{"compound": "Bi2La4S9", "space_group": "Pnma", "method": "r2SCAN+rVV10", "bulk modulus B_0 [GPa]": 74}
{"compound": "ScY3O6", "space_group": "R-3", "system": "small hole polaron", "method": "r2SCAN meta-GGA", "self-trapping energy [eV]": 0.48, "height of the level above the top of the valence band [eV]": 1.47, "distortion energy E_dist [eV]": 0.99, "hopping energy barrier E_hop [eV]": 0.03}
{"compound": "ordered Ta0.75Nb0.25FeCoGa", "space_group": "P-43m", "system": "under 6 GPa pressure", "method": "r2SCAN meta-GGA", "density of states N(E) averaged over approximately E_F ± 0.4 eV [states/eV per atom]": 0.463, "spin polarisation of the electronic states near the Fermi level [%]": 76.83, "largest local spin magnetic moment μ_spin [Bohr magnetons]": 0.691}
{"compound": "Co3ZnCa8Si8O28", "space_group": "P-4", "method": "r2SCAN+U", "hole effective mass in the ab plane [m₀]": 17}
{"compound": "V4MgO10", "space_group": "P-1", "method": "r2SCAN+U", "ΔE_f [eV/atom]": -2.50}
{"compound": "RbGaZrCl6", "space_group": "P-31c", "method": "r2SCAN+rVV10 shifted to the HSE06 gap", "refractive index perpendicular to the c axis at 589 nm": 1.97, "index of refraction along c at a wavelength of 589 nm": 1.81}
{"compound": "Nb12Li11O36", "space_group": "P1", "method": "HSE06 hybrid DFT", "calculated direct band gap [eV]": 2.55}
{"compound": "Y2Sc2O", "space_group": "P4/mmm", "method": "r2SCAN meta-GGA", "superconducting T_c for a Coulomb pseudopotential of 0.10 [K]": 2.5, "superconducting T_c for a Coulomb pseudopotential of 0.16 [K]": 0.93}
{"compound": "non-crystalline Ge47Te27Se26 (at.%)", "method": "r2SCAN+rVV10", "remark": "a learned potential made the glass", "ρ [g cm⁻³]": 5.12}
{"compound": "lithium tellurite", "space_group": "P-1", "method": "r2SCAN+rVV10", "hole mass along an axis tilted 26° from [011] [m₀]": 3.1, "hole effective mass at 23° from the normal to the bc plane [m₀]": 4.6, "hole mass along an axis tilted 15° from [01−1] [m₀]": 11}
{"compound": "Bi2Ca3Te6", "space_group": "R-3m", "system": "at T = 300 K", "method": "r2SCAN+rVV10", "median heat-carrier MFP [nm]": 27, "median group speed of heat-conducting phonon modes [km/s]": 1.4, "κ-weighted median phonon relaxation time [ps]": 18}
{"compound": "Ga2Ti4GeC", "space_group": "P-3m1", "system": "1:1 superlattice", "method": "SevenNet-0 (machine-learned potential)", "mean atomic volume [Å³/atom]": 15.2}
{"compound": "CaNF", "space_group": "C2/m", "method": "r2SCAN meta-GGA", "calculated band gap E_g [eV]": 0.87}
{"compound": "Bi3TeO9B", "space_group": "P63", "system": "at T = 600 K", "method": "r2SCAN meta-GGA", "median heat-carrier MFP [nm]": 15, "median group speed of heat-conducting phonon modes [km/s]": 2.0, "κ-weighted median phonon relaxation time [ps]": 6.7}
{"compound": "La4PdIn12", "space_group": "Im-3m", "method": "r2SCAN meta-GGA", "mean Bader effective charge Q_B of La [e]": 1.28, "mean Bader effective charge Q_B of Pd [e]": -0.80, "mean Bader effective charge Q_B of In [e]": -0.36}
{"compound": "MgMn4Sn6", "space_group": "I-42m", "method": "r2SCAN meta-GGA", "maximum spin moment within an atomic sphere [Bohr magnetons]": 3.17, "E(best non-AM order) − E(best AM order) [meV per magnetic atom]": -58}
{"compound": "YCuSi3", "space_group": "P2/m", "method": "r2SCAN meta-GGA", "Fermi-level density of states [per eV per atom]": 0.16}
{"compound": "TiZr2C3", "space_group": "Immm", "system": "spin-orbit: if heavy", "method": "linear response in r2SCAN", "λ": 0.25}
{"compound": "C14 Ru2Sc", "method": "r2SCAN meta-GGA", "average phonon frequency of the Sc atoms [cm^-1]": 190, "average phonon frequency of the Ru atoms [cm^-1]": 152}
{"compound": "CoYC", "space_group": "Pmmm", "method": "r2SCAN meta-GGA", "maximum local moment m_max [Bohr magnetons]": 1.35, "magnetisation μ_0M [T]": 0.00, "magnitude of the spin polarization at the Fermi level [%]": 0.00, "energy advantage of parallel spin alignment over the best alternative arrangement [meV per magnetic atom]": -63}
{"compound": "Fm-3m Pt(100) on P-43m Cu3NbSe4(110), fit 4", "method": "r2SCAN+rVV10", "remark": "this method failed a lab check: work of separation", "work per unit area to separate the interface into two free surfaces [J/m2]": 2.13}
{"compound": "AgCuZr2", "space_group": "Pmma", "method": "r2SCAN meta-GGA", "mean atomic volume [Å³/atom]": 18.8}
{"compound": "scheelite-type lutetium orthophosphate", "measured": "LuPO4 (I41/amd): optical gap = 8.6 eV (host exciton creation energy), band gap = 8.27 eV (approximate)", "method": "HSE06 hybrid DFT", "calculated direct band gap [eV]": 7.91, "bandgap calculated with spin–orbit coupling (SOC) [eV]": 7.84}
{"compound": "Sr3As2", "space_group": "Pnma", "system": "electrons", "method": "r2SCAN with spin–orbit coupling", "Seebeck coefficient (1e+18 cm⁻³ doping, 900 K) [μV K⁻¹]": -674, "Seebeck coefficient (1e+19 cm⁻³ doping, 900 K) [μV K⁻¹]": -486, "Seebeck coefficient (1e+20 cm⁻³ doping, 900 K) [μV K⁻¹]": -300, "Seebeck coefficient (1e+21 cm⁻³ doping, 900 K) [μV K⁻¹]": -137}
{"compound": "Y3Cu2Ag4", "space_group": "C2/m", "method": "r2SCAN meta-GGA", "wavelength of the dip in reflectivity [nm]": 440, "dip reflectance [%]": 40}
{"compound": "amorphous Al67Y33 oxide", "method": "r2SCAN+rVV10", "remark": "a learned potential made the glass; this method failed its lab check; its conductivities tend to be low", "κ_AF at 300 K [W/(m K)]": 1.05, "300 K thermal diffusivity [mm²/s]": 0.443}
{"compound": "IrRuGe2", "space_group": "P4/mmm", "method": "MACE-MPA-0 (machine-learned potential)", "remark": "without LO-TO splitting", "highest phonon wavenumber at q = 0 (without LO–TO splitting) [cm^-1]": 222}
{"compound": "Bi3Ba5F", "space_group": "I4/mcm", "method": "r2SCAN with spin–orbit coupling", "electronic band gap at the r2SCAN+SOC level [eV]": 0.38}
{"compound": "Ga2AlPAs2", "space_group": "I-4m2", "method": "SG4", "electron band mass [m₀]": 0.08}
{"compound": "zinc metasilicate", "space_group": "Pbca", "measured": "formation enthalpy = -1232 kJ/mol (orthorhombic)", "method": "r2SCAN meta-GGA", "ΔE_f [eV/atom]": -2.46}
{"compound": "double perovskite calcium orthotellurate", "method": "HSE06 hybrid DFT", "mean atomic volume [Å³/atom]": 13.0}
{"compound": "Na2CuCl4", "space_group": "C2/m", "method": "r2SCAN+U", "Néel temperature T_N [K]": 3.0, "magnetic transition temperature (MFA) [K]": 4.4, "Weiss temperature θ_W [K]": -4.4, "bandwidth of the spin-wave dispersion [meV]": 2.3, "maximum magnon velocity v_max [km/s]": 1.8, "minimum magnon velocity v_min [km/s]": 0.35}